DFT results

## Sc3InSe in P21/m, #11
r2SCAN results
closest Sc–Se contact distance: 2.76 Å
closest Sc–In contact distance: 2.98 Å

## Pb3Zr2TiO9 in Cm, #8, p-type carriers
HSE06 + SOC results
peak thermoelectric power factor per relaxation time at 300 K: 7.6 ×10¹⁰ W/(m K² s)
peak thermoelectric power factor per relaxation time at 600 K: 20 ×10¹⁰ W/(m K² s)
peak thermoelectric power factor per relaxation time at 900 K: 40 ×10¹⁰ W/(m K² s)

## Hg3SSe2(010) slab in Cc, #9, 12.8 Å film
LDA results
surface electron affinity (EA): 5.1 eV

## TlH6As3O11 in C2/m, #12
r2SCAN results
average Bader charge of Tl: 0.88 e
average Bader charge of H: 0.66 e
average Bader charge of As: 2.86 e
average Bader charge of O: -1.22 e

## NdGa3(BO3)4 in R32, #155, at 300 K
r2SCAN results
κ_ph ∥ a: 4.7 W/(m·K)
κ_ph ∥ b: 4.7 W/(m·K)
lattice part of the thermal conductivity along c: 5.6 W/(m·K)

## Ba6Mg5In in Immm, #71
r2SCAN results
E_form: -0.1 eV/atom

## CsAlF4·2H2O in C2/c, #15
r2SCAN results
O a-axis RMS displacement at 298 K: 0.134 Å
RMS atomic displacement (O, b axis, 298 K): 0.175 Å
root mean square atomic displacement (O, ∥ c, 298 K): 0.127 Å
H a-axis RMS displacement at 298 K: 0.158 Å
RMS atomic displacement (H, b axis, 298 K): 0.187 Å
root mean square atomic displacement (H, ∥ c, 298 K): 0.160 Å

## Mn2Pd5Zn in Pbam, #55
r2SCAN results
worst-axis ρ_0λ: 19.5 ×10⁻¹⁶ Ω m²
transport spin polarization: 30 %

## double perovskite La2MgHfO6, at 300 K
r2SCAN results
phononic part of the thermal conductivity: 4.0 W/(m·K)
lattice contribution to thermal conductivity in the isotopically pure limit: 4.0 W/(m·K)
lattice thermal conductivity including grain-boundary scattering (100 nm grains): 2.6 W/(m·K)
phononic thermal diffusivity: 1.6 mm²/s
isochoric volumetric heat capacity: 2.56 MJ/(m³ K)
anharmonic phonon linewidth as a percentage of phonon frequency (weighted by heat capacity): 2.7

## Be3ZnSe4 in P-43m, #215
PET-OMat-S (machine-learned potential) results
atomic volume: 19 A^3/atom

## Li3NbO4 in I4/mmm, #139, at 6 GPa
r2SCAN results
minimum optical phonon frequency ω_min at the Γ point (imaginary modes negative): -50.92 cm-1
average high-frequency dielectric constant: 4.573
static refractive index n(0) averaged over directions: 2.139

## TiNb14Pt in Cmmm, #65
r2SCAN results
magnitude of the Ti spin magnetic moment with spin-orbit coupling: 0.62 Bohr magnetons
spin contribution to the total magnetic moment with SOC: 1.67 μB per formula unit

## Ca2LaTaN4 in Pmn21, #31
r2SCAN results
electron–LO-phonon coupling constant α_e: 1.79
E_b (electron polaron): 113 meV
electron polaron effective mass: 1.6 m_0
hole Fröhlich coupling constant: 2.74
hole-polaron binding energy E_b: 173 meV
hole polaron effective mass: 5.1 m_0

## PtSnMoS6 in P3m1, #156
rev-vdW-DF2 results
calculated energy gap: 0.0 eV

## K2Ce(PO4)2 in I41/amd, #141
r²SCAN+D3 results
atomic volume: 16 A^3/atom
expt.: volume 15.86 Å³/atom (diffraction)

## ordered Ba0.75Ca0.25S in Cmmm, #65
MS0 results
atomic volume: 31 A^3/atom

## K4BN2Cl in Cmmm
r2SCAN results
E_form: -0.9 eV/atom

## Ba3SrO4 in Cmmm, Sr vacancy, in the growth that favours it most
r²SCAN with HSE06 band edges results
remark: further charges may be stable
defect formation enthalpy with the Fermi energy at midgap: 0.39 eV

## AlRhZrO5 in Pbca, #61
r2SCAN results
calculated smallest valence-to-conduction band separation at the same k-point: 1.85 eV

## Sr2ZnSb2 in Cmc21, #36
r²SCAN+rVV10 and r²SCAN results
electron–LO-phonon coupling constant α_e: 0.603
E_b (electron polaron): 12 meV
electron polaron effective mass: 0.33 m_0
hole Fröhlich coupling constant: 0.574
hole-polaron binding energy E_b: 11 meV
hole polaron effective mass: 0.31 m_0

## FeNF2 in C2/m, (401) surface, ending in F over Fe, from the bulk band edges
r²SCAN+U+rVV10 results
surface electron affinity (EA): 3.2 eV

## Cr2RuRh in Pmmn
r2SCAN results
remark: metallic, and in good metals electrons carry most of the heat
bulk/shear modulus ratio: 2.05
compressional wave velocity: 5.85 km/s
speed of sound (transverse waves): 3.18 km/s
Debye sound velocity v_D: 3.55 km/s
T_D: 445 K
κ_ph,min: 1.2 W/(m·K)

## Ca2LaAu2 in P4/mbm, #127
r2SCAN results
atomic volume: 28 A^3/atom

## CaCdCu4O6 in Pmm2, #25
PBEsol results
minimum optical phonon frequency ω_min at the Γ point (imaginary modes negative): 76.71 cm-1